Crystal & Space group & Case & observed & Theory & Remark & Result \\
\hline
AlGa3O6 & R3 & - & Al0.5Ga1.5O3 (alloy, monoclinic beta, C2/m): band gap = 5.15 eV (film, XPS energy loss onset) & GW (G0W0 from PBE) & - & computed smallest direct gap 5.602 eV \\
L21 AlCo2Ti & - & - & ordered moment = 0.35 μB (for Co) & DFT (LDA) & - & density of states within about 0.2 eV of the Fermi level 0.822 states/eV per atom; mean Fermi velocity 2.419 10⁵ m/s; spin polarisation near the Fermi level 15.74 %; largest spin moment on one atom 0.266 μB \\
PrAgSb2 & P4/nmm & - & - & r2SCAN+rVV10 & - & states at Fermi level with spin-orbit coupling 0.21 per eV per atom \\
InV2O5 & Cmcm & - & - & DFT-r2SCAN & - & mean field temperature 365 K; Curie Weiss temperature 365 K; magnon bandwidth 250 meV \\
Sn4InCu2Au (11-20) & P-3m1 & t_film = 10.8 Å & - & DFT-HSE06 & - & density of states within about 0.2 eV of the Fermi level 0.353 states/eV per atom \\
AlY2F9 & P-3m1 & - & - & DFT-r2SCAN & - & largest Pockels coefficient 0.00 pm/V; largest n3r 0.00 pm/V; largest n3r over the permittivity along the field 0.00 pm/V \\
ScWN2 & P-1 & - & - & DFT-HSE06 & - & computed least direct gap 0.88 eV \\
ZrCuTlS3 & Cmcm & neutral Cu vacancy defect, Cu-rich growth conditions & - & DFT-r2SCAN & - & formation energy 0.94 eV \\
delafossite CuScO2 & R-3m & F on O's site & - & r2SCAN with HSE06 band edges & - & zero phonon line (hole capture at charge 0) 2.64 eV; relaxation energy (hole capture at charge 0) 0.85 eV; mean phonon energy (hole capture at charge 0) 41 meV; classical barrier to nonradiative capture (hole capture at charge 0) 0.95 eV; emission peak if radiative (hole capture at charge 0) 1.79 eV; emission width at 300 K (hole capture at charge 0) 0.54 eV \\
film of rhombohedral NiBr2(0001) on tetragonal CdZnTe2(112) [zincblende (110)] & - & - & - & r2SCAN+rVV10 & - & work of separation 0.17 J/m²; shortest distance across 3.81 Å; interface dipole -0.03 eV \\
Ca4SbNTe & Cmcm & T = 600 K & - & r2SCAN+rVV10 & - & cubic forces at classical thermal displacements percent of harmonic 22; four phonon percent of heat carrying phonons scattering 13; tunnelling percent of conductivity 12 \\
Sn6Cu3La2 & I4mm & - & - & PET-OMat-S (machine-learned potential) & - & elastic constant C44 11.12 GPa; Poisson's ratio (Hill average) 0.348; longitudinal speed of sound in a polycrystal 3.587 km/s; transverse speed of sound in a polycrystal 1.731 km/s; elastic Debye temperature 200.3 K \\
ordered CaIn0.5Ga0.5 & Fm-3m & - & - & DFT-r2SCAN & - & states at the Fermi level 0.43 per eV per atom \\
PtSe (101) & P4_2/m & t_film = 9.6 Å & - & sX-LDA & - & computed smallest direct gap 0.922 eV \\
bodieite (Bi2SO10Te2) & - & - & - & DFT-r2SCAN & - & rms displacement along one axis at 298 K (Bi) 0.111 Å; rms displacement along one axis at 298 K (Te) 0.104 Å; rms displacement along one axis at 298 K (S) 0.111 Å; rms displacement along one axis at 298 K (O) 0.145 Å \\
orthoferrite SmFeO3 & - & - & ordered moment = 3.692 μB (single crystal, for Fe, single-crystal neutron diffraction at 300 K) & DFT-HSE06 & 4f moments left out & sizes of the largest moments within atomic spheres (Fe) 3.98 μB \\
Ga2GeS & I-42d & T = 300 K & - & DFT-r2SCAN & - & frequency below which heat is carried (50%) 47 cm-1; frequency below which heat is carried (90%) 114 cm-1 \\
film of fcc Pd(110) on tetragonal ThOS(001), coincidence cell 2 & - & - & - & r2SCAN+rVV10 & - & shortest distance across 2.48 Å; interface dipole -0.0726 eV \\
K2SeCl8 & C2/m & - & - & r2SCAN+rVV10 shifted to the HSE06 gap & - & refractive index at 589 nm (along b) 2.03; refractive index at 589 nm (at 5° from c) 2.04; refractive index at 589 nm (nearly perpendicular to the bc plane) 2.42 \\
LaSb3O9 & Cmcm & La vacancy defect & - & r2SCAN with HSE06 band edges & - & unpaired electrons (charge +1) 0.00; unpaired electrons (charge -1) 0.00; unpaired electrons (charge -2) 1; unpaired electrons (charge -3) 0.00 \\
defect chalcopyrite cadmium gallium selenide & - & holes & - & HSE06+SOC & - & highest power factor over relaxation time (with a coefficient of at least 100 microvolt per K, 300 K) 9.6 ×10¹⁰ W/(m K² s) \\
P4/mcc TaTe4(110) on I4/m Zr5Te4(100) & - & - & - & r2SCAN+rVV10 & - & work of separation 0.72 J/m²; shortest distance across 2.82 Å; contact potential 0.44 eV \\
ZnLuPO & R-3m & -2.4% uniaxial deformation along [1-100] & - & MACE-MPA-0 (machine-learned potential) & - & volume 15.8 Å³ per atom \\
Ca4TiN4 & P-1 & Li on Ca's site, site 2i at 0.26 0.77 0.52, in the growth that favours it most & - & r2SCAN with HSE06 band edges & further charges may be stable & formation energy with Fermi level at valence band top (charge +1) 1.62 eV; formation energy with Fermi level at valence band top (charge 0) 1.89 eV; formation energy with Fermi level at valence band top (charge -1) 2.31 eV \\